DFT results

Rh2Ga9 (Pc)
functional: r²SCAN
ε2^inter(3 eV): 23
ε2^inter(5 eV): 9.6

La2FeGa6 (Fm-3m)
functional: r²SCAN
ħω_p (intraband, unscreened): 4.22 eV
lowest-energy plasmon: 13.74 eV
total solar absorptance of an opaque surface: 40 %
luminous transmittance of a 10 nm thick film: 20 %
avg. Im ε_inter for λ from 800 to 2500 nm: 35

La2Mg4PtAu (Amm2, No. 38)
functional: r²SCAN
Mg–Pt nearest-neighbor distance: 2.79 Å
Mg–Au nearest-neighbor distance: 2.84 Å
La–Pt nearest-neighbor distance: 2.98 Å
La–Au nearest-neighbor distance: 3.03 Å

TiMnAl2 (P4/mmm)
functional: PBEsol
plasma frequency of the majority-spin carriers: 3.0 eV
N(EF) for majority spin: 0.31 per eV per atom
EPC constant λ (majority spin): 0.31
transport e-ph coupling strength of majority-spin electrons: 0.32
plasma frequency of the minority-spin carriers: 2.9 eV
density of states at the Fermi energy in the minority spin channel: 0.37 per eV per atom

HfO2 (Pca2_1, No. 29), strontium–aluminum complex (Sr_Hf–Al_Hf)
functional: PBE0
remark: the host may rearrange around Al_Hf–Sr_Hf(0)
metastable charge-state transition level (+1/0) referenced to the VBM: 0.83 eV

Y4CoTe (Pnma, No. 62)
functional: r²SCAN
bulk modulus B0: 55 GPa

Ga4C2SSe (I-4)
functional: mBJ
me*: 0.34 m0

MoC (I41md), (001) surface
functional: LDA
surface formation energy: 3.28 J/m2

SrP3 (C2/m), at 600 K
functional: r²SCAN
κ_lat: 1.4 W/m·K
isotopically pure κph: 1.4 W/m·K
κ_lat (grain size 100 nm): 1.1 W/m·K
lattice thermal diffusivity αL: 0.79 mm²/s
constant-volume heat capacity: 1.78 MJ/(m³ K)
anharmonic phonon line width in % of frequency (heat-capacity-weighted average): 3.3

Au2In2Ga (P2_1/m, No. 11)
functional: r²SCAN
CIE 1976 lightness: 87
a*: -1
b*: -3
C* (CIELAB color): 3

Ru2Ge3 (Pbcn)
functional: r²SCAN
constant-volume specific heat capacity at 298 K: 0.274 J g⁻¹ K⁻¹

luzonite-type In3GaAs4 (P-43m, No. 215), at 300 K
functional: r2SCAN+rVV10
κ_lat: 18 W/m·K
isotopically pure κph: 18 W/m·K
κ_lat (grain size 100 nm): 6.4 W/m·K
lattice thermal diffusivity αL: 12 mm²/s
constant-volume heat capacity: 1.47 MJ/(m³ K)
anharmonic phonon line width in % of frequency (heat-capacity-weighted average): 1.0
expt.: Ga0.25In0.75As (alloy, F-43m): thermal conductivity = 8 W/(m K) (polycrystal, 300 K)

BaTaNbSe4 (Pbcm, No. 57), temperature: 600, bands: hse06, carriers: holes, doping: 19
functional: r2SCAN's bands fitted to HSE06's (with spin-orbit coupling)
SOC-included HSE06 gap of the input bands: 0.97 eV

CsSbS2 (P2_1/c, No. 14)
functional: r2SCAN+rVV10
V/N: 32.1 A^3/atom
expt.: volume = 32.64 Å³/atom (diffraction)

CuCrHfS4 (Cm, No. 8)
functional: r²SCAN
atomisation energy per atom including spin-orbit effects: 4.79 eV/atom

rhombohedral Bi
functional: r2SCAN0
bulk modulus B0: 28 GPa
expt.: bulk modulus = 31.5 GPa (298 K, isothermal)